Sr2PtTiO6 [P2_1/c], temp. 300 K by r²SCAN => median mean free path of heat-carrying phonons 13 nm, median group velocity vg of the heat carriers 3.0 km/s, median relaxation time τ of the heat carriers 4.7 ps
Cu2Sb [Fm-3m] by LAK => cell volume per atom 19.4 Å³ per atom; vs observed: Cu2Sb (P4/nmm): volume = 16.28 Å³/atom (diffraction)
RhPdZnGa [F-43m] by r²SCAN (remark: elastically unstable) => elastic constant C11 164 GPa, elastic constant C12 199 GPa, elastic constant C44 90.5 GPa
(11-21) GdRh3B2 surface [P6/mmm], GdRh2B2-terminated, with Rh beneath and, on the other side, Rh-terminated, with GdRh2B2 beneath by r²SCAN => γ_avg 1.89 J/m2, mean direction-averaged surface stress (tensile positive) 2.4 N/m
Pnma Sn2S3(001) on P42/mnm SnO2(110) by r²SCAN+rVV10 with HSE06 band edges => valence band offset (Sn2S3 relative to SnO2) 2.71 eV, conduction band offset (Sn2S3 relative to SnO2) 1.08 eV
ErCoC2 [Amm2], (011) surface, ending in Er over C by r²SCAN => workfunction 2.04 eV
(101) CoIr3 surface [I4/mmm], terminated by a half-occupied layer of Co, with Ir beneath by r²SCAN => average surface stress (fxx + fyy)/2 (positive in tension) 2.1 N/m
CaZr(SO4)3 [R3c], V_O defect, 18b site (0.03, 0.21, 0.56) by r²SCAN with HSE06 band edges (remark: further charges may be stable) => number of singly occupied orbitals in the +2 charge state 0.00, number of singly occupied orbitals in the +1 charge state 1, number of singly occupied orbitals in the 0 charge state 0.00
Mg2ZrPd3 [P4/mmm] by r²SCAN => bulk modulus B 110 GPa
WRh5Zn4 [P4/mmm] by r²SCAN => unscreened plasma energy of the conduction electrons 6.08 eV, lowest unscreened intraband plasma energy over electric-field directions 4.77 eV, lowest plasmon frequency 20.19 eV, Q_LSP (−ε′/ε″) at 633 nm 0.23, solar energy absorption of an opaque layer 36 %, visible transmittance T_vis at a film thickness of 10 nm 25 %
Sc3Ni2Au [P4/mmm] by r²SCAN => reflectance at 450 nm 35 %, reflectance at 550 nm 32 %, reflectance at 633 nm 39 %, reflectance at 650 nm 42 %
cubic CaGeO3 perovskite [Pm-3m] by r²SCAN => rigidity modulus 136 GPa, elastic modulus 335 GPa; vs observed: CaGeO3 (Pnma): shear modulus = 109.5 GPa (ultrasonic interferometry with synchrotron X-rays)
LuCuO3 [R-3c], on the lattice of LaCuO3 by r²SCAN => avg. NN distance rNN 2.044 Å, mean bond length between the Lu site and its 9 nearest neighbours 2.577 Å
Au2Co2TeO6 [C2/m], constrained to the Ag2Co2TeO6 lattice by HSE => maximum spin magnetic moment on a single atom 2.708 μ_B
C3H7NO2 [P2_12_12_1] by r²SCAN + SOC => SOC-corrected r2SCAN band gap 5.69 eV
Cs2SiOS2 [P-1] by r²SCAN+rVV10 => energy above the ground-state hull 33 meV per atom, atomisation energy per atom 4.37 eV per atom, ρ_calc 3.46 g/cm³